RuRbTeO₆ (P312) by r2SCAN -> calculated E_g (direct) 1.06 eV, calculated band gap including spin-orbit coupling 1.00 eV
Ba4Co3NbO12 (P1) by HSE06 -> calculated E_g (direct) 2.51 eV
C₂₀H₄₄Li₂N₄ (P-1) by r2SCAN+rVV10 -> calculated E_g (direct) 3.47 eV
tristrontium silicate (P4/ncc) by HSE06 -> calculated E_g (direct) 5.58 eV
Cm₂PoO₂ (I4/mmm) by HSE06 -> calculated E_g (direct) 1.86 eV
AgBOF₂ (P2₁/c) by HSE06 -> calculated E_g (direct) 4.28 eV, calculated band gap including spin-orbit coupling 4.16 eV
BaLaFe2O5 (P4/mmm) by r2SCAN -> calculated E_g (direct) 0.58 eV
sp-beryllium phosphorus nitride by HSEsol -> calculated E_g (direct) 5.29 eV, density 4.09 g/cc, E_compound − E_competing phases 193 meV per atom
Tl₃CsBr₈ (P-3m1) by r2SCAN+rVV10 -> calculated E_g (direct) 1.90 eV, calculated band gap including spin-orbit coupling 1.72 eV
(NS2)(AsF6) (C2/m) by HSE06 -> calculated E_g (direct) 3.36 eV
RbNaUBr6 (P-31c) by HSE06 -> calculated E_g (direct) 3.16 eV
tin disulfide (R-3m) by HSE06+D3 -> calculated E_g (direct) 2.52 eV, density 4.65 g/cc, E_compound − E_competing phases -81 meV per atom; vs experiment: SnS2 (CdI2 type, P-3m1): smallest direct gap 2.88 eV (single crystal, forbidden direct transitions, optical absorption); SnS2 (hexagonal, P-3m1): density 4.51 g/cm³
TiPtMnO₆ (P-31c) by HSE06 -> calculated E_g (direct) 2.32 eV, calculated band gap including spin-orbit coupling 2.01 eV
cesium diuranate (C2/m) by HSE06 -> calculated E_g (direct) 3.52 eV, calculated band gap including spin-orbit coupling 2.96 eV, calculated smallest same-k valence-to-conduction gap with SOC 2.96 eV
Li₇P₃S₁₁ (P-1) by r2SCANh -> calculated E_g (direct) 3.70 eV, density 1.93 g/cc, E_compound − E_competing phases 26 meV per atom
α-MnMoO4 (C2/m) by HSE06 -> calculated E_g (direct) 3.56 eV
Zn6Fe10S21 (P1) by HSE06 -> calculated E_g (direct) 2.08 eV
Sc₁₅BiSr₁₆O₄₀ (Cm) by HSE06 -> calculated E_g (direct) 4.19 eV, calculated band gap including spin-orbit coupling 3.92 eV
OsCaBr₆ (C2/m) by HSE06 -> calculated E_g (direct) 1.51 eV
CsMnCl3 (R-3m) by HSE06 -> calculated E_g (direct) 5.37 eV
PaLiKS₃ (P2₁/m) by HSE06 -> calculated E_g (direct) 2.11 eV
CsCeTeSe (P-3m1) by r2SCAN+rVV10 -> calculated E_g (direct) 0.84 eV
Bi2MgO6 (P42/mnm) by HSE06 -> calculated E_g (direct) 1.04 eV; vs experiment: band gap 1.8 eV (powder, optical band gap)
PbLiF₃ (R3c) by HSE06 -> calculated E_g (direct) 5.67 eV, calculated band gap including spin-orbit coupling 5.30 eV, calculated smallest same-k valence-to-conduction gap with SOC 5.30 eV
HfY₃Tl₃S₈ (R-3m) by HSE06 -> calculated E_g (direct) 1.80 eV, calculated band gap including spin-orbit coupling 1.75 eV, calculated smallest same-k valence-to-conduction gap with SOC 1.75 eV
VBe₂CsCl₈ (R-3) by HSE06 -> calculated E_g (direct) 2.77 eV
Nd3Si2O8Cl (Pnma) by HSE06 (remark: 4f levels left out) -> calculated E_g (direct) 6.06 eV
GdCOB (Cm) by HSE06+D3 -> calculated E_g (direct) 6.30 eV
CaGeBr (R-3m) by HSE06 -> calculated E_g (direct) 0.83 eV, calculated band gap including spin-orbit coupling 0.78 eV
YCoF5 (C2/c) by HSE06 -> calculated E_g (direct) 5.16 eV
CrMg₂LaN₄ (Pmn2₁) by HSE06 -> calculated E_g (direct) 1.91 eV
orthorhombic LaScO3 (Pnma) by HSE06 -> calculated E_g (direct) 5.85 eV; vs experiment: band gap 6.0 eV (onset of optical conductivity)